Calculated properties

When Nb2VAlB8 (space group P6/mmm) is calculated with r2SCAN, the shear modulus is 189 GPa, the E is 455 GPa, the Poisson's ratio ν is 0.21, the mass density is 5.57 g cm⁻³, the B is 255 GPa and the universal elastic anisotropy (A_U) is 0.62.
We ran r2SCAN on Sc4SbSe2S (space group P2/m) and found that its shear modulus is 49.7 GPa, its E is 125 GPa, its Poisson's ratio ν is 0.25, its mass density is 4.86 g cm⁻³, its B is 84.4 GPa and its universal elastic anisotropy (A_U) is 0.91.
We ran r2SCAN on Ni3P (space group Cmcm) and found that its shear modulus is 76.8 GPa, its E is 206 GPa, its Poisson's ratio ν is 0.34, its mass density is 8.01 g cm⁻³, its B is 219 GPa and its universal elastic anisotropy (A_U) is 0.27. In experiments on Ni3P (I-4), the density is 7.66 g/cm³ (X-ray). In experiments on Ni3P (schreibersite, I-4), the bulk modulus is 195 GPa (298 K, isothermal, third-order Birch-Murnaghan fit, powder and single-crystal data, synchrotron XRD compression).
When BiSbSeBr (space group R-3m) is calculated with r2SCAN+rVV10, the shear modulus is 13 GPa and the E is 33 GPa.
We ran r2SCAN on Sr6HoSc(BO3)6 (space group R-3) and found that its shear modulus is 46.5 GPa, its E is 117 GPa, its Poisson's ratio ν is 0.26, its mass density is 4.51 g cm⁻³, its B is 78.9 GPa and its universal elastic anisotropy (A_U) is 0.26.
When Y2Al3Si2 (space group C2/m) is calculated with r2SCAN, the shear modulus is 70.9 GPa, the E is 169 GPa, the Poisson's ratio ν is 0.19, the mass density is 3.92 g cm⁻³, the B is 91.3 GPa and the universal elastic anisotropy (A_U) is 0.18.
We ran r2SCAN on CdO (space group F-43m) and found that its shear modulus is 15.5 GPa, its E is 44.3 GPa, its Poisson's ratio ν is 0.43, its mass density is 6.54 g cm⁻³, its B is 107 GPa and its universal elastic anisotropy (A_U) is 3.7. Experimentally, CdO (Fm-3m) has a density of 8.15 g/cm³ (293 K, crystalline) and a bulk modulus of 150 GPa (powder, high-pressure X-ray diffraction).
We ran r2SCAN on Al6SnO11 (space group C2/m) and found that its shear modulus is 89 GPa and its E is 228 GPa.
We ran r2SCAN+rVV10 on KHC4O4F2 (space group Pbcm) and found that its shear modulus is 8.5 GPa, its E is 22.9 GPa, its Poisson's ratio ν is 0.34, its mass density is 2.26 g cm⁻³, its B is 24.3 GPa and its universal elastic anisotropy (A_U) is 2.8.
When Ba3SnTe4 (space group P4/mmm) is calculated with r2SCAN+rVV10, the shear modulus is 18.6 GPa, the E is 47.3 GPa, the Poisson's ratio ν is 0.27, the mass density is 5.32 g cm⁻³, the B is 34.4 GPa and the universal elastic anisotropy (A_U) is 2.3.
When Ba2Mn2F11 (space group P3_2) is calculated with r2SCAN+U, the shear modulus is 20 GPa and the E is 51 GPa.
When CrRu4Ga2Al (space group I4mm) is calculated with r2SCAN, the shear modulus is 106 GPa and the E is 272 GPa.
When CsTlTi4V6O24 (space group P2_1) is calculated with r2SCAN+U, the shear modulus is 43 GPa and the E is 108 GPa.
When Sr3LaMn4O10 (space group Pm) is calculated with r2SCAN+U, the shear modulus is 72.4 GPa, the E is 180 GPa, the Poisson's ratio ν is 0.24, the mass density is 5.60 g cm⁻³, the B is 115 GPa and the universal elastic anisotropy (A_U) is 0.18.
When RaZrSe3 (space group P6_3cm) is calculated with r2SCAN+rVV10, the shear modulus is 18 GPa and the E is 46 GPa.
We ran r2SCAN on Ca2ScGaS5 (space group Cmc2_1) and found that its shear modulus is 30.9 GPa, its E is 78.0 GPa, its Poisson's ratio ν is 0.26, its mass density is 3.11 g cm⁻³, its B is 53.8 GPa and its universal elastic anisotropy (A_U) is 0.74.
When V2Al3 (space group P4/m) is calculated with r2SCAN, the shear modulus is 84 GPa and the E is 210 GPa.
We ran r2SCAN+rVV10 on Cs3OCl (space group Pnma) and found that its shear modulus is 7.8 GPa, its E is 20.6 GPa, its Poisson's ratio ν is 0.32, its mass density is 4.50 g cm⁻³, its B is 19.2 GPa and its universal elastic anisotropy (A_U) is 0.57.
When Nb5Ni4P4 (space group I4/m) is calculated with r2SCAN, the shear modulus is 119 GPa and the E is 303 GPa.
We ran r2SCAN on FeIr5Al4 (space group P4/mmm) and found that its shear modulus is 127 GPa, its E is 326 GPa, its Poisson's ratio ν is 0.28, its mass density is 13.9 g cm⁻³, its B is 252 GPa and its universal elastic anisotropy (A_U) is 0.19.
When Zr2Fe7 (space group C2/m) is calculated with r2SCAN, the shear modulus is 64 GPa.
When CrTi2O5 (space group P-1) is calculated with r2SCAN+U, the shear modulus is 93.0 GPa, the E is 242 GPa, the Poisson's ratio ν is 0.30, the mass density is 4.48 g cm⁻³, the B is 203 GPa and the universal elastic anisotropy (A_U) is 0.27.
When Ag2CuO4 (space group P2_1) is calculated with r2SCAN+U, the shear modulus is 40 GPa and the E is 104 GPa.
We ran r2SCAN+rVV10 on La4BiTe3 (space group I4/mmm) and found that its shear modulus is 28 GPa and its E is 73 GPa.
When LaYAs2 (space group R-3m) is calculated with r2SCAN+rVV10, the shear modulus is 50.0 GPa, the E is 123 GPa, the Poisson's ratio ν is 0.23, the mass density is 5.83 g cm⁻³, the B is 77.1 GPa and the universal elastic anisotropy (A_U) is 0.67.
When YNi4Sn (space group Cmmm) is calculated with r2SCAN, the shear modulus is 66.4 GPa, the E is 173 GPa, the Poisson's ratio ν is 0.30, the mass density is 8.17 g cm⁻³, the B is 147 GPa and the universal elastic anisotropy (A_U) is 0.43.
We ran r2SCAN+rVV10 on Cu2Al2Se3S (space group C2) and found that its shear modulus is 33 GPa and its E is 86 GPa.
We ran r2SCAN+U on Nb3Mo(PO4)6 (space group R3) and found that its shear modulus is 40.2 GPa, its E is 99.2 GPa, its Poisson's ratio ν is 0.23, its mass density is 3.22 g cm⁻³, its B is 59.9 GPa and its universal elastic anisotropy (A_U) is 1.4.
We ran r2SCAN+U on Sr3Fe3NbSi2O14 (space group P321) and found that its shear modulus is 35.9 GPa, its E is 95.9 GPa, its Poisson's ratio ν is 0.33, its mass density is 4.33 g cm⁻³, its B is 94.8 GPa and its universal elastic anisotropy (A_U) is 0.62.
We ran r2SCAN on VW2B6 (space group R-3m) and found that its shear modulus is 243 GPa and its E is 582 GPa.
We ran r2SCAN on Hf2NbFe (space group P4/mmm) and found that its shear modulus is 57.3 GPa, its E is 151 GPa, its Poisson's ratio ν is 0.32, its mass density is 11.7 g cm⁻³, its B is 138 GPa and its universal elastic anisotropy (A_U) is 0.50.
When W3MoTe2Se4S2 (space group P3m1) is calculated with r2SCAN+rVV10, the shear modulus is 36.9 GPa, the E is 89.4 GPa, the Poisson's ratio ν is 0.21, the mass density is 8.41 g cm⁻³, the B is 39.9 GPa and the universal elastic anisotropy (A_U) is 4.1.